Computed values

Hf2PdP2 [P63/mmc, hexagonal] by r2SCAN → plasma frequency 2.74 eV, rms Fermi velocity 5.01 ×10⁵ m/s, resistivity times mean free path 39.3 ×10⁻¹⁶ Ω m², lowest plasma frequency 2.61 eV, highest plasma frequency 2.80 eV, resistivity times mean free path along best axis 37.3 ×10⁻¹⁶ Ω m²
SrSn3O4 [P-62c, hexagonal] by r2SCAN → energy above hull 72 meV/atom, cohesive energy 4.70 eV/atom, density 5.80 g/cm³, formation energy with spin-orbit coupling -1.822 eV/atom
R-3m PtCoO2(0001) on I4/mmm Ca4As2O(001) by r²SCAN+rVV10 with HSE06 band edges (remark: this method failed a lab check: a barrier's change between two metals on one substrate) → electron barrier 0.176 eV, hole barrier 1.68 eV
BiAlO4 [Cmmm] by r2SCAN → field gradient Vzz (Bi) -22.7 ×10²¹ V/m², field gradient's asymmetry (Bi) 0.67, quadrupole coupling size (Bi) 232 MHz, highest NQR line (Bi) 37.2 MHz, field gradient Vzz (Al) 1.69 ×10²¹ V/m², field gradient's asymmetry (Al) 0.06
amorphous Ag13P9Te73Se5 by r²SCAN with HSE06's shift (remark: a learned potential made the glass) → refractive index at 1550 nm 4.978
CdSbP [C2, monoclinic] by r²SCAN and r²SCAN+rVV10 → highest polar longitudinal frequency 421 cm-1
Ag2CuAsSe4 (1 1 0) [I-4, tetragonal], terminated by Se over AgAs and, on the other side, terminated by Se over AgCu by r²SCAN+rVV10 → mean surface energy 0.46 J/m², mean tensile surface stress averaged over directions 0.7 N/m
amorphous Hf74Sr26 oxide by r²SCAN+rVV10 (remark: a learned potential made the glass) → density 8.08 g/cm³
FeIn2TeSe3 [P1, triclinic], at 300 K by r²SCAN+rVV10 → lattice thermal conductivity 3.2 W/(m K), isotopically pure lattice thermal conductivity 3.2 W/(m K), lattice thermal conductivity in 100 nm grains 1.9 W/(m K), lattice thermal diffusivity 2.3 mm²/s, isochoric heat capacity 1.39 MJ/(m³ K), heat capacity weighted anharmonic linewidth percent of frequency 1.2
Tl2InTaCl8 [P2/m, monoclinic] by r²SCAN+rVV10 → nearest neighbours (Ta–Cl) 2.35 Å, nearest neighbours (Tl–Cl) 2.91 Å, nearest neighbours (In–Cl) 2.97 Å
IrPS [P213, cubic], vacancy on the S sublattice by DD-RSH-CAM → transition level above valence band (-1/-2) 2.40 eV, transition level below conduction band (-1/-2) 0.12 eV
stannite Cu2HgGeTe4 [I-42m] by PET-OMat-S+D3(BJ) (machine-learned potential) (remark: without LO-TO splitting) → top optical phonon 227 cm⁻¹
CaCu3Sn4O12 [Im-3, cubic] by HSE06 → calculated least direct gap 3.16 eV, calculated band gap with spin-orbit coupling 3.15 eV
C12H17NO4 [P-1] by r²SCAN+rVV10 → mean electron mass 8.90 electron masses
CsLiHgS2 [Cmme, orthorhombic] by r²SCAN+rVV10 (remark: without LO-TO splitting) → top optical phonon 391 cm⁻¹
Pb2UF8 [I4/mmm] by r²SCAN+U → field gradient Vzz (Pb) 3.12 ×10²¹ V/m², field gradient's asymmetry (Pb) 0.13, field gradient Vzz (F) -3.48 ×10²¹ V/m², field gradient's asymmetry (F) 0.71
β-UO3 by MS2 → energy of formation -2.90 eV per atom [measured: formation enthalpy = -3.161 eV/atom (β)]
NaCl-type ThN by r²SCAN-L → lattice constant a 5.174 Å [measured: a = 5.16 Å]
Pb3SnTe4 [R-3m, rhombohedral] by PBEsol (remark: without LO-TO splitting) → top optical phonon 127 cm⁻¹ [measured: Sn0.25Pb0.75Te (alloy, Fm-3m): highest zone-centre phonon = 35.7 cm⁻¹ (film, 300 K, infrared reflectivity)]
triclinic Mg2V2O7, Mg on the vanadium site, site 2i at 0.36 0.29 0.86 by r²SCAN with HSE06 band edges → zero phonon line (hole capture at charge -1) 2.22 eV
CaRuSi2 [P21/m, monoclinic] by r2SCAN → interband ε2 (3 eV) 13, interband ε2 (5 eV) 8.1
KMnO4 [Pnma] by r2SCAN (remark: has imaginary modes) → electronic permittivity 2.85, refractive index 1.69, birefringence 0.039, reflectance below the gap 0.065, electronic polarisability 8.55 Å³ per formula unit, highest polar longitudinal frequency 1033 cm-1 [measured: refractive index = 1.59 (orthorhombic, H0_2, at 589 nm)]
half-Heusler MgPtSb [F-43m, cubic] by the relaxation of a second structure type (r²SCAN) → calculated change of the functional's gap to the ZrBeSi-type form 0.00 eV, change of volume to the ZrBeSi-type form -5.7 %
TlAg2GaS4 [I-4, tetragonal] by r2SCAN → field gradient Vzz (S) -8.78 ×10²¹ V/m², field gradient's asymmetry (S) 0.83, quadrupole coupling size (S) 14.7 MHz, highest NQR line (S) 8.16 MHz